Calculated properties

PET-MAD, harmonic, on a structure that the potential relaxed and DFT didn't predicts that YCu3O6 (space group C2/c) has a MLIP ratio of the top to the bottom of the first phonon gap (1 if gapless) of 1.02, a zero-point vibrational energy (ZPVE) from a machine-learning interatomic potential of 67.3 meV/atom and a MLIP vibrational entropy S_vib at 298 K of 189 J/(mol K).
r2SCAN+rVV10 gives amorphous Si2N2O (remark: a learned potential made the glass) a vibrational entropy S_vib at 300 K of 1.30 k_B per atom and a zero-point energy (ZPE) of 110 meV/atom.
r2SCAN+U predicts that Ca2CrTaO6 (space group P21/c) has a heat capacity at constant volume (50 K) of 21 J/(mol K), a heat capacity at constant volume (100 K) of 74 J/(mol K), a heat capacity at constant volume (200 K) of 152 J/(mol K), a heat capacity at constant volume (298 K) of 192 J/(mol K), a heat capacity at constant volume (600 K) of 232 J/(mol K) and a heat capacity at constant volume (1000 K) of 243 J/(mol K).
r²SCAN gives the Mn-Pt-Ga compound MnPt3Ga2 (space group C2/m) an E_above_hull of 81 meV/atom, an energy of cohesion of 4.97 eV per atom, a density of states at the Fermi energy of 0.21 per eV per atom, a bare Sommerfeld coefficient of 3.00 mJ/(mol K²), a theoretical density of 14.63 g cm⁻³ and a formation energy per atom including spin-orbit coupling of -0.615 eV per atom.
r²SCAN gives Sr4Sb6O19 (space group I23) a 50 K vibrational entropy of 44 J/(mol K), a 100 K vibrational entropy of 151 J/(mol K), a 200 K vibrational entropy of 374 J/(mol K), a 298 K vibrational entropy of 568 J/(mol K), a 600 K vibrational entropy of 998 J/(mol K) and a 1000 K vibrational entropy of 1348 J/(mol K).
r²SCAN predicts that La3Ni2B2N3 (space group I4/mmm) has an E_above_hull of 14 meV/atom, an energy of cohesion of 5.93 eV per atom, a density of states at the Fermi energy of 0.35 per eV per atom, a bare Sommerfeld coefficient of 8.2 mJ/(mol K²) and a theoretical density of 7.06 g cm⁻³. As measured, it has a Sommerfeld coefficient of 26 mJ/(mol K²) (roughly, with some nitrogen vacancies, from the low-temperature heat capacity, on a polycrystal) and a density of 6.942 g/cm³ (tetragonal, calculated from X-ray cell).
r²SCAN predicts that scandium gallium oxide (Sc6Ga2O) (space group Fm-3m) has a lowest optical-branch frequency at the BZ center (negative for an imaginary mode) of 76.56 1/cm, an average linear thermal expansion coefficient at 300 K of 11.78 ×10⁻⁶ K⁻¹, a Grüneisen constant γ at 300 K of 1.437, an isobaric heat capacity at 300 K of 216.09 J/(mol K) and a S(298.15 K) of 282.33 J/(mol K).
PBEsol+DMFT gives cobalt aluminum germanide (Co4Al3Ge) (space group Pmmm) (-1% uniaxial strain along [001]) an electronic heat capacity coefficient of 26.352 mJ/(mol K²).
r2SCAN+U gives CuCoCrO4 (space group P4122) a 50 K vibrational entropy of 6.3 J/(mol K), a 100 K vibrational entropy of 23.1 J/(mol K), a 200 K vibrational entropy of 66.5 J/(mol K), a 298 K vibrational entropy of 110.6 J/(mol K), a 600 K vibrational entropy of 212.1 J/(mol K) and a 1000 K vibrational entropy of 296.1 J/(mol K).
r²SCAN predicts that the Ta-Ga compound Ta5Ga (space group Cmmm) has an E_above_hull of 74 meV/atom, an energy of cohesion of 7.19 eV per atom, a density of states at the Fermi energy of 0.92 per eV per atom, a bare Sommerfeld coefficient of 13.08 mJ/(mol K²), a theoretical density of 15.42 g cm⁻³ and a formation energy per atom including spin-orbit coupling of -0.087 eV per atom.
r²SCAN gives the Sr-Rh-Al compound SrRh2Al8 (space group Pbam) an E_above_hull of 0.0 meV/atom, an energy of cohesion of 4.39 eV per atom, a density of states at the Fermi energy of 0.14 per eV per atom, a bare Sommerfeld coefficient of 3.7 mJ/(mol K²) and a theoretical density of 4.37 g cm⁻³.
r2SCAN, harmonic, at constant volume gives MgAg2SiSeS3 (space group Cm) a r2SCAN harmonic phonon heat capacity at 298 K of 178.4 J/(mol K).
PBEsol+DMFT predicts that Mo2SiGe (space group Amm2) has an electronic heat capacity coefficient of 6.092 mJ/(mol K²).
r2SCAN+rVV10 predicts that thallium yttrium protactinium sulfide (Tl3Y2PaS6) (space group C2/m) has an E_above_hull of 77 meV/atom, an energy of cohesion of 4.99 eV per atom, a density of states at the Fermi energy of 0.45 per eV per atom, a bare Sommerfeld coefficient of 12.8 mJ/(mol K²), a theoretical density of 6.27 g cm⁻³ and a formation energy per atom including spin-orbit coupling of -1.535 eV per atom.
PBEsol+DMFT predicts that HfTaNi2Ge4 (space group P4mm) has an electronic heat capacity coefficient of 21.264 mJ/(mol K²).
r²SCAN predicts that the Ba-Ag-In compound BaAgIn5 (space group P4/mmm) has an E_above_hull of 142 meV/atom, an energy of cohesion of 2.66 eV per atom, a density of states at the Fermi energy of 0.49 per eV per atom, a bare Sommerfeld coefficient of 8.05 mJ/(mol K²) and a theoretical density of 6.99 g cm⁻³.